compound; space group; case; functional; result; experiment
Ti5Ge3; P-31m; point defect Bi_Ge, 1/18 substitution; LDA; density of states N(E) averaged over approximately EF ± 0.4 eV 0.802 states/eV per atom; -
YSn; Cmcm; -; AM05; density of states N(E) averaged over approximately EF ± 0.4 eV 0.563 states/eV per atom; -
LaSc3As2P2; Cmmm; (1+1) SL; rSCAN; density of states N(E) averaged over approximately EF ± 0.4 eV 0.117 states/eV per atom; -
ZrW2MoS8; Cm; -; HSE06+D3(BJ); density of states N(E) averaged over approximately EF ± 0.4 eV 0.158 states/eV per atom; -
W2TiMoSi4; Pmm2; neutral point defect v_Ti (next to 6 Si, 2 Ti and 4 W), 32 atoms per supercell; BEEF-vdW; density of states N(E) averaged over approximately EF ± 0.4 eV 0.487 states/eV per atom; -
Hf3CP; Cmcm; -; MS-PBEl; density of states N(E) averaged over approximately EF ± 0.4 eV 0.363 states/eV per atom; -
Sc3Ag2Cu; P-3m1; -; OFR2; density of states N(E) averaged over approximately EF ± 0.4 eV 0.847 states/eV per atom; -
scandium trialuminide; R-3m; -; PBEsol; "density of states N(E) averaged over approximately EF ± 0.4 eV 0.337 states/eV per atom; shear modulus (VRH average) 76.02 GPa; VRH-averaged elastic modulus E 179.0 GPa; C11 196.2 GPa; C12 43.28 GPa; C13 39.80 GPa"; "ScAl3 (L1_2, Pm-3m): shear modulus 68 GPa (298 K); ScAl3 (Pm-3m): Young's modulus 166 GPa (295 K)"
Nb6TlIn; Pm-3; 1 + 1 superlattice; r2SCAN; density of states N(E) averaged over approximately EF ± 0.4 eV 1.256 states/eV per atom; -
Sc4Pt3Ag; R-3m; Ti substituting for Sc (8-fold site), 1 in 16; r2SCAN+SOC; density of states N(E) averaged over approximately EF ± 0.4 eV 0.621 states/eV per atom; -
Li2AuSb; F-43m; -; LDA; density of states N(E) averaged over approximately EF ± 0.4 eV 0.103 states/eV per atom; -
Pb2ZrNbO6; R3m; point defect Ag_Pb (site 1 of 2), 1/8 substitution; r2SCAN+SOC; density of states N(E) averaged over approximately EF ± 0.4 eV 0.353 states/eV per atom; -